Computed values

DFT-r2SCAN gives MgZnGaAl₂ (#107) a lattice constant a of 3.988 Å, a lattice constant c of 11.30 Å, a density of 3.945 g/cm³ and a mean distance to the nearest neighbour of 2.581 Å.
In experiments on LaPdIn4 (Cmcm), a = 4.546, b = 16.921, c = 7.31 Å (single crystal, single-crystal X-ray diffraction, on the paper's own axes). DFT-r2SCAN predicts that LaPdIn₄ (#63) has a lattice constant a of 4.598 Å, a lattice constant b of 17.07 Å, a lattice constant c of 7.375 Å, a density of 8.086 g/cm³, a mean distance to the nearest neighbour of 2.850 Å and a shortest distance between two atoms of 2.652 Å.
Experimentally, NiB (CrB type, Cmcm) has a density of 7.13 g/cm³. DFT-r2SCAN predicts that NiB (#141) has a lattice constant a of 2.938 Å, a lattice constant c of 14.66 Å, a density of 7.295 g/cm³ and a mean distance to the nearest neighbour of 1.931 Å.
DFT-PBEsol predicts that YNi₄SnAl₂ (#12) (remark: doubtful: the k-mesh, or the interpolation on it, may be too coarse) has a lattice constant a of 7.054 Å and a lattice constant b of 4.061 Å.
In the lab, SO2 (phase not stated) at ambient pressure shows a density of 1.928 g/cm³ (82 K). HSE06+D3 predicts that SO2 (P1) (at 1 GPa) has a lattice constant a of 3.886 Å, a lattice constant b of 4.851 Å, a lattice constant c of 5.967 Å, a density of 2.037 g/cm³, a mean distance to the nearest neighbour of 1.422 Å and a shortest distance from S to its first shell of neighbours of 1.420 Å.
DFT-PBEsol predicts that Rb₂BaO₂ (#12) has a lattice constant a of 6.884 Å, a lattice constant b of 3.976 Å and a lattice constant c of 10.29 Å.
DFT-r2SCAN gives VFeRhPt (Pmmm) (-0.5% uniaxial strain along [001]) (remark: doubtful) a lattice constant a of 3.698 Å, a lattice constant b of 3.821 Å, a lattice constant c of 3.863 Å, a density of 12.31 g/cm³, a mean distance to the nearest neighbour of 2.659 Å and a shortest distance from Rh to its first shell of neighbours of 2.659 Å.
r²SCAN+rVV10 gives In2Ga2S3Se (Cm) a lattice constant a of 16.27 Å, a lattice constant b of 3.756 Å, a lattice constant c of 6.528 Å, a density of 4.569 g/cm³, a mean distance to the nearest neighbour of 2.388 Å and a β of the conventional cell of 97.58 °.
DFT-r2SCAN gives Heusler Co₂MnSb (at 1.5 GPa) a lattice constant a of 5.957 Å, a density of 9.255 g/cm³, a mean distance to the nearest neighbour of 2.580 Å, a shortest distance from Co to its first shell of neighbours of 2.580 Å, a longest distance from Co to its first shell of neighbours of 2.580 Å and a change in volume of -0.817 %.
When Hf2Au (I4/mmm) is measured, a = 3.231, c = 11.606 Å (C11b). rev-vdW-DF2 predicts that Hf₂Au (#139) has a lattice constant a of 3.227 Å and a lattice constant c of 11.594 Å.
Measurements on Hf3Ge2 (P4/mbm) find a = 7.06, c = 3.72 Å (U3Si2 type). BLYP predicts that Hf₃Ge₂ (#127) has a lattice constant a of 7.246 Å and a lattice constant c of 3.765 Å.
When TiSi (Pnma) is measured, a = 6.55, b = 3.64, c = 4.99 Å (published cell of synthetic TiSi, on the paper's own axes). HSE06+D3 gives FeB-type TiSi (Pnma) a lattice constant a of 6.329 Å, a lattice constant b of 3.572 Å and a lattice constant c of 4.896 Å.